compound & space group & experimental value & method & remark & result \\
\hline
Pd$_{4}$RuSc$_{5}$ & P4/mmm & - & SevenNet-l3i5 (machine-learned potential) & - & C$_{44}$ 29.47 GPa; Hill-averaged Poisson ratio 0.402; v$_{L}$ (polycrystal) 4.794 km/s; S-wave velocity of the polycrystalline material 1.944 km/s; Debye temperature Θ$_{D}$ from the average sound velocity 250.6 K \\
K & Im$\bar{3}$m & C44 = 1.88 GPa (single crystal) & vdW-DF2 & from a calculation that gave no moduli & C$_{44}$ 2.5 GPa; C$_{66}$ 2.5 GPa \\
Ti$_{6}$CN$_{5}$ & P$\bar{3}$1m & - & PET-MAD-S 1.6 (machine-learned potential) & - & C$_{44}$ 130.4 GPa; Hill-averaged Poisson ratio 0.227; v$_{L}$ (polycrystal) 9.515 km/s; S-wave velocity of the polycrystalline material 5.652 km/s; Debye temperature Θ$_{D}$ from the average sound velocity 877.2 K \\
AlCoTi$_{2}$ & I4/mmm & - & EAM (force field) & doubtful: it relaxed to a cell whose proportions differ from the given one's by over 8% & C$_{44}$ 58.72 GPa; Hill-averaged Poisson ratio 0.364; v$_{L}$ (polycrystal) 5.738 km/s; S-wave velocity of the polycrystalline material 2.657 km/s; Debye temperature Θ$_{D}$ from the average sound velocity 355.4 K \\
PbZn5S4Te2 & R3 & - & SevenNet-l3i5 (machine-learned potential) & - & C$_{44}$ 13.91 GPa; Hill-averaged Poisson ratio 0.354; v$_{L}$ (polycrystal) 3.753 km/s; S-wave velocity of the polycrystalline material 1.786 km/s; Debye temperature Θ$_{D}$ from the average sound velocity 203.3 K \\
Ga$_{3}$B$_{3}$As$_{4}$Sb$_{2}$ & P3m1 & - & PET-OMat-S (machine-learned potential) & - & C$_{44}$ 40.69 GPa; Hill-averaged Poisson ratio 0.261; empirically predicted hardness H$_{V}$ 6.282 GPa; v$_{L}$ (polycrystal) 4.908 km/s; S-wave velocity of the polycrystalline material 2.790 km/s; Debye temperature Θ$_{D}$ from the average sound velocity 338.4 K \\
AlAu$_{5}$Li & P4/mmm & - & PET-OMat-S (machine-learned potential) & - & C$_{44}$ 45.07 GPa; Hill-averaged Poisson ratio 0.399; v$_{L}$ (polycrystal) 3.082 km/s; S-wave velocity of the polycrystalline material 1.265 km/s; Debye temperature Θ$_{D}$ from the average sound velocity 163.5 K \\
Fe$_{3}$VTa$_{2}$ & P6$_{3}$/mmc & - & PET-OMat-S (machine-learned potential) & - & C$_{44}$ 58.45 GPa; Hill-averaged Poisson ratio 0.318; v$_{L}$ (polycrystal) 4.900 km/s; S-wave velocity of the polycrystalline material 2.533 km/s; Debye temperature Θ$_{D}$ from the average sound velocity 356.1 K \\
NaMg2GaO4 & I-42m & - & MACE-MPA-0 (machine-learned potential) & - & C$_{44}$ 66.99 GPa; Hill-averaged Poisson ratio 0.327; v$_{L}$ (polycrystal) 6.503 km/s; S-wave velocity of the polycrystalline material 3.301 km/s; Debye temperature Θ$_{D}$ from the average sound velocity 470.5 K \\
PdPt$_{4}$La & P$\bar{6}$m2 & - & PET-MAD-S 1.6 (machine-learned potential) & - & C$_{44}$ 58.26 GPa; Hill-averaged Poisson ratio 0.323; v$_{L}$ (polycrystal) 4.074 km/s; S-wave velocity of the polycrystalline material 2.083 km/s; Debye temperature Θ$_{D}$ from the average sound velocity 262.3 K \\
GaCsAsH & P3m1 & - & PET-OMAD-S (machine-learned potential) & - & C$_{44}$ 22.02 GPa; Hill-averaged Poisson ratio 0.253; v$_{L}$ (polycrystal) 3.447 km/s; S-wave velocity of the polycrystalline material 1.982 km/s; Debye temperature Θ$_{D}$ from the average sound velocity 227.2 K \\
ZnNiPtAl & I$\bar{4}$m2 & - & PET-OMat-S (machine-learned potential) & - & C$_{44}$ 83.87 GPa; Hill-averaged Poisson ratio 0.330; v$_{L}$ (polycrystal) 4.872 km/s; S-wave velocity of the polycrystalline material 2.454 km/s; Debye temperature Θ$_{D}$ from the average sound velocity 345.0 K \\
Ta8V & I4/mmm & - & PET-OMat-S (machine-learned potential) & - & C$_{44}$ 35.23 GPa; Hill-averaged Poisson ratio 0.411; v$_{L}$ (polycrystal) 3.872 km/s; S-wave velocity of the polycrystalline material 1.505 km/s; Debye temperature Θ$_{D}$ from the average sound velocity 194.6 K \\
Ta3Nb2Au & P4/mmm & - & SevenNet-l3i5 (machine-learned potential) & doubtful: it relaxed to a cell whose proportions differ from the given one's by over 8% & C$_{44}$ 39.02 GPa; Hill-averaged Poisson ratio 0.421; v$_{L}$ (polycrystal) 4.060 km/s; S-wave velocity of the polycrystalline material 1.503 km/s; Debye temperature Θ$_{D}$ from the average sound velocity 192.7 K \\
Hf5Co & P4/mmm & - & PET-OMat-S (machine-learned potential) & - & C$_{44}$ 54.88 GPa; Hill-averaged Poisson ratio 0.311; v$_{L}$ (polycrystal) 3.559 km/s; S-wave velocity of the polycrystalline material 1.864 km/s; Debye temperature Θ$_{D}$ from the average sound velocity 228.6 K \\
ZnHf$_{3}$ & P4/mmm & - & PET-OMat-S (machine-learned potential) & - & C$_{44}$ 82.31 GPa; Hill-averaged Poisson ratio 0.280; v$_{L}$ (polycrystal) 3.812 km/s; S-wave velocity of the polycrystalline material 2.108 km/s; Debye temperature Θ$_{D}$ from the average sound velocity 256.0 K \\
TaCu3 & Fm-3m & - & PET-MAD-S 1.6 (machine-learned potential) & - & C$_{44}$ 93.97 GPa; Hill-averaged Poisson ratio 0.394 \\
Al$_{5}$IrTi$_{4}$ & P4/mmm & - & MACE-MPA-0 (machine-learned potential) & - & C$_{44}$ 114.7 GPa; Hill-averaged Poisson ratio 0.277; v$_{L}$ (polycrystal) 6.475 km/s; S-wave velocity of the polycrystalline material 3.596 km/s; Debye temperature Θ$_{D}$ from the average sound velocity 476.0 K \\
KMg4PAs2 & P4/mmm & - & PET-MAD-S 1.6+D3(BJ) (machine-learned potential) & - & C$_{44}$ 5.92 GPa; Hill-averaged Poisson ratio 0.259 \\
MgBa & Pm$\bar{3}$m & - & r²SCAN & - & C$_{44}$ 18.11 GPa; Hill-averaged Poisson ratio 0.213; v$_{L}$ (polycrystal) 3.185 km/s; S-wave velocity of the polycrystalline material 1.924 km/s; Debye temperature Θ$_{D}$ from the average sound velocity 182.5 K \\
BiBa$_{2}$I & R$\bar{3}$m & - & PET-OMAD-S (machine-learned potential) & - & C$_{44}$ 13.74 GPa; Hill-averaged Poisson ratio 0.261; v$_{L}$ (polycrystal) 2.450 km/s; S-wave velocity of the polycrystalline material 1.395 km/s; Debye temperature Θ$_{D}$ from the average sound velocity 129.7 K \\
TaRh2Al3 & P4mm & - & GGA-PBEsol & - & C$_{44}$ 127.5 GPa; Drude plasma energy ħω_p averaged over directions 2.797 eV; intraband plasma energy for polarisation parallel to the basal plane 2.719 eV; intraband plasma frequency ω$_{p}$ (E ∥ c) 2.949 eV; product of resistivity and electron mean free path, averaged over directions 21.89 10⁻¹⁶ Ω m²; basal-plane resistivity scaling figure of merit (ρ$_{0λ}$) 23.66 10⁻¹⁶ Ω m² \\
Cs$_{2}$SCl$_{4}$Br$_{2}$ & I4/mmm & - & PET-OMat-S (machine-learned potential) & - & C$_{44}$ 8.80 GPa; Hill-averaged Poisson ratio 0.252; v$_{L}$ (polycrystal) 2.472 km/s; S-wave velocity of the polycrystalline material 1.423 km/s; Debye temperature Θ$_{D}$ from the average sound velocity 145.1 K \\
RhSn2 & Fm-3m & - & GGA-PBEsol & - & C$_{44}$ 31.51 GPa; Hill-averaged Poisson ratio 0.366; v$_{L}$ (polycrystal) 4.216 km/s; S-wave velocity of the polycrystalline material 1.936 km/s; Debye temperature Θ$_{D}$ from the average sound velocity 235.2 K \\